First-principles data

Ca3CeTh2P6 in C2/m by r²SCAN+rVV10 → volume 25 Å³ per atom
Y3Au2Ga in P4/mmm by HSE12s+SOC → volume 23 Å³ per atom
MoPt2Ag in P4/mmm by SevenNet-l3i5 (machine-learned potential) → volume 16 Å³ per atom
RbNaMgBr2Cl2 in P21/c by r²SCAN → volume 28 Å³ per atom
monoclinic double perovskite strontium yttrium niobate by revPBE → volume 15 Å³ per atom; vs experimental value: volume = 14.05 Å³/atom (293 K, diffraction)
Ca2Au2Cd3 in C2/m by BEEF-vdW → volume 25 Å³ per atom
Cd4SeTeS2 in Amm2, +1.6% biaxial strain parallel to (100) by GGA-PBEsol → volume 28 Å³ per atom
Ti3GaB in Pm-3m by LAK → volume 16 Å³ per atom
CaLaMg4Ir2 in Amm2 by r²SCAN → volume 23 Å³ per atom
Ti2SnP in P63/mmc by AM05 → volume 17 Å³ per atom
Sc3FeGa3 in C2/m by r²SCAN → volume 19 Å³ per atom
Cs3Pb2NpS6 in C2/m by r²SCAN+rVV10 → volume 31 Å³ per atom
SbO(PO4) in C2/c by r²SCAN+rVV10 → volume 12 Å³ per atom; vs experimental value: volume = 12.35 Å³/atom (diffraction)
K2MnSn3O8 in R3m by HSE → volume 16 Å³ per atom
Au2TiSi in P4/nmm by r²SCAN → volume 17 Å³ per atom
BiSBr in P21/m, +1.6% biaxial strain in the (100) plane by HSE06+D3 → volume 31 Å³ per atom; vs experimental value: unstrained BiSBr (Pnma): volume = 26.00 Å³/atom (diffraction)
Nb2V4Zn3N3 in C2/c by r²SCAN → volume 12 Å³ per atom
Rb2InPuCl6 in P21/c by r²SCAN+U → volume 34 Å³ per atom
BiCo2BP2O10 in P21/m by r²SCAN+U → volume 11 Å³ per atom; vs experimental value: volume = 10.92 Å³/atom (293 K, diffraction)
Rb2LiTiF6 in Immm by r²SCAN+U → volume 14 Å³ per atom
Ti2TaN3 in Immm by PET-OMat-S (machine-learned potential) → volume 10 Å³ per atom
CsTl2OsCl8 in P2/m by r²SCAN+rVV10 → volume 30 Å³ per atom
AgCu2SbTe4 in I-4 by r²SCAN+rVV10 → volume 29 Å³ per atom
Y4Mo2Al3C3 in C2/c by r²SCAN → volume 18 Å³ per atom
CaFeTa2N4 in Cmcm by r²SCAN → volume 11 Å³ per atom
Bi8Te3 in R-3m, -1% biaxial strain parallel to (0001) by mBEEF → volume 34 Å³ per atom
CeZn3 in Cmcm by r²SCAN → volume 19 Å³ per atom
RhCoHgAl in F-43m by GGA-PBEsol → volume 14 Å³ per atom
BaCdOSe in P63mc, -0.75% biaxial strain parallel to (0001) by r²SCAN+D4 → volume 25 Å³ per atom
MgCuGe in I4/mmm by r²SCAN → volume 16 Å³ per atom
PuVO3 in P-1 by r²SCAN+U → volume 12 Å³ per atom
DyNbO4 in I41/a by r²SCAN → volume 12 Å³ per atom